First-principles data

Pd3Au2Sb2 (C2/m) by r2SCAN -> N(EF) 0.23 per eV per atom
diindium pentatelluride(I) (Cc, monoclinic) by r2SCAN+rVV10 -> average phonon frequency of the In atoms 111 cm^-1, average phonon frequency of the Te atoms 94 cm^-1
amorphous germanium-selenium-sulfur (22 at.% Ge, 13 at.% Se and 65 at.% S) by r2SCAN+rVV10 (remark: a learned potential made the glass) -> harmonic specific heat at 500 K 0.506 kJ/(kg K), harmonic specific heat at 600 K 0.513 kJ/(kg K)
tetragonal Ga2 P1 Sb1 (I-42d, tetragonal), oxygen substituting for antimony (OSb) by r2SCAN with HSE06 band edges (remark: further charges may be stable) -> (+/-) transition level above the valence band 0.62 eV, (+/-) transition level below the conduction band 0.97 eV
orthorhombic In1 K2 Na1 P2 (Ibam, orthorhombic), at a temperature of 300 K by r2SCAN+rVV10 -> lattice thermal conductivity along the a axis within a single 100 nm grain 1.6 W/m·K, lattice thermal conductivity κL of an individual 100 nm crystallite along the b axis 1.1 W/m·K, intragranular κ_lat along the c axis (grain size 100 nm) 2.1 W/m·K
tetragonal Bi1 In1 Ni2 Ti2 (I-42d, tetragonal) by r2SCAN -> hole Fröhlich coupling constant 0.253, binding energy of the hole polaron 8.5 meV, effective LO phonon energy ħω_LO 33 meV
cubic Co3 Fe1 (Pm-3m, cubic), in the unit cell of TiCo3 by v2-sregTM -> N(E) within ~0.2 eV of EF 0.724 states/eV per atom, average Fermi velocity 4.078 10⁵ m/s, spin polarisation near the Fermi level -60.37 %, maximum local spin moment 2.676 μB
rhombohedral Mo3 Nb1 Zr2 (R-3m, rhombohedral) by PBEsol -> N(E) within ~0.2 eV of EF 0.654 states/eV per atom, VRH shear modulus G 60.75 GPa, polycrystalline Young's modulus (Hill) 164.5 GPa, elastic constant C11 276.9 GPa, elastic constant C12 152.1 GPa, elastic constant C13 139.1 GPa
monoclinic Ge1 I4 Mn1 (C2/m, monoclinic) by r2SCAN+U+rVV10 -> principal component of the electric field gradient at the manganese site 0.115 ×10²¹ V/m², EFG asymmetry parameter η at the Mn site 0.87, unsigned quadrupole coupling constant (QCC) of Mn 0.921 MHz, highest-frequency Mn NQR line 0.249 MHz, principal component of the electric field gradient at the germanium site 0.33 ×10²¹ V/m², EFG asymmetry parameter η at the Ge site 0.33
triclinic C16H18NO3P (P-1, triclinic) by r2SCAN+rVV10 -> theoretical minimum direct band gap 4.35 eV
monoclinic Na3 Pa2 Pu1 Te6 (C2/m, monoclinic) by r2SCAN+rVV10 -> abs(m_spin) on Pa (SOC) 1.23 μB, abs(m_spin) on Pu (SOC) 5.07 μB
InGaP2(001) [zincblende (100)] grown on LaCuO2(01-12) by r2SCAN+rVV10 -> work of separation per unit area 0.776 J m⁻², d_min (film–substrate) 2.01 angstrom, interface dipole 1.40 eV
cubic Cs4 Np3 Pa1 S12 (Im-3m, cubic) by r2SCAN+rVV10 -> cell volume per atom 28.6 Å3/atom
tetragonal Ca1 Mg30 O32 V1 (P4/mmm, tetragonal) by r2SCAN+U -> V atomic magnetic moment μ(V) 2.22 μB
HfIr3(110) grown on SrGd2O4(001) by r2SCAN+rVV10 (remark: this method failed a lab check: work of separation) -> work of separation per unit area 1.81 J m⁻²
orthorhombic Ru1 Tc1 Y1 (Cmcm, orthorhombic) by anisotropic Eliashberg theory in r2SCAN -> superconducting transition temperature from anisotropic Eliashberg theory in r2SCAN, including any correction for spin-orbit coupling 2.2 K
Ni3Cu2Ga (Cmmm) by r2SCAN -> elastic constant C44 125 GPa, elastic constant C55 121 GPa, elastic constant C66 92.9 GPa
Gd2ZnO4 (C2/m) by r2SCAN -> rms displacement of O along the a axis at 298 K 0.077 angstrom, b-axis RMS displacement of O at 298 K 0.089 angstrom, √⟨u_c²⟩ of O at 298 K 0.079 angstrom
cubic YF3 (yttrium fluoride) (Pm-3m, cubic) by r2SCAN -> electron effective mass for density of states calculations 0.67 m_0, conduction-band effective DOS at 300 K 1.4e+19 cm^-3, energy distance from the lowest conduction band to the next 0.74 eV, hole effective mass mp* 5.0 m_0, hole DOS effective mass 19 m_0, Nv at 300 K 2.2e+21 cm^-3
tetragonal Cu4 Pd1 S4 (I-42m, tetragonal) by r2SCAN -> (ρλ)_max (worst transport axis) 35.2 ×10⁻¹⁶ Ω m²
tetragonal Nd2 S2 Te1 (I4/mmm, tetragonal) by PET-OMat-S (machine-learned potential) (remark: without LO-TO splitting) -> highest optical phonon frequency at Γ 311 cm^-1
rhombohedral Al1 Mg2 O6 Sb1 (R3, rhombohedral), conduction-band electrons by r2SCAN with spin–orbit coupling -> S (600 K, doping 1e+18 cm⁻³) -474 μV K⁻¹, S (600 K, doping 1e+19 cm⁻³) -279 μV K⁻¹, S (600 K, doping 1e+20 cm⁻³) -111 μV K⁻¹
Rb4PaPu3S8 (R-3m) by r2SCAN+rVV10 -> net spin moment 1.06 Bohr magnetons per atom
hexagonal Al1 Ga2 Zr6 (P-62m, hexagonal) by r2SCAN -> (ρλ)_max (worst transport axis) 46.7 ×10⁻¹⁶ Ω m²
monoclinic Mg1 Nb3 O8 (Cm, monoclinic) by r2SCAN -> electron effective mass along b 1.1 m_0, electron mass parallel to the a-axis 4.4 m_0
monoclinic N3 W1 Y1 (C2/c, monoclinic), at a temperature of 600 K by r2SCAN -> κL,a 3.1 W/m·K, b-axis lattice thermal conductivity 2.6 W/m·K, c-axis lattice thermal conductivity 5.1 W/m·K
Sc2ZrSe4 (Cmmm) by r2SCAN -> formation energy per atom -1.82 eV atom⁻¹
orthorhombic beryllium silicon nitride, migration of the beryllium vacancy, ion charge: 2, path: the easiest by r2SCAN on a learned potential's paths -> activation barrier for hopping 1.99 eV
orthorhombic Rh1 S3 Sb1 (Pnma, orthorhombic), vacancy on the sulfur sublattice (VS), Wyckoff 4c, x = 0.17, y = 0.25, z = 0.49, in the chemical potential limit that most favors the defect by r2SCAN with HSE06 band edges -> E_form at the VBM (q = +2) 1.03 eV, E_form at the VBM (q = +1) 1.47 eV, E_form at the VBM (q = 0) 1.64 eV, E_form at the VBM (q = -1) 2.49 eV, E_form at the VBM (q = -2) 3.12 eV
beta-technetium trichloride by r2SCAN+rVV10 -> cell volume per atom 21.3 Å3/atom [measured: volume = 21.35 Å³/atom (100 K, diffraction)]
C8H11ClN4S (P-1) by r2SCAN+rVV10 -> unsigned quadrupole coupling constant (QCC) of Cl 65.1 MHz, highest-frequency Cl NQR line 32.7 MHz
CuAg2Au9 (P4/mmm) by r2SCAN -> imaginary part of the dielectric constant due to interband transitions at 0.5 eV 57, imaginary part of the dielectric constant due to interband transitions at 0.75 eV 15, imaginary part of the dielectric constant due to interband transitions at 1 eV 6.1, imaginary part of the dielectric constant due to interband transitions at 1.25 eV 3.3, imaginary part of the dielectric constant due to interband transitions at 1.5 eV 1.9, imaginary part of the dielectric constant due to interband transitions at 2 eV 2.2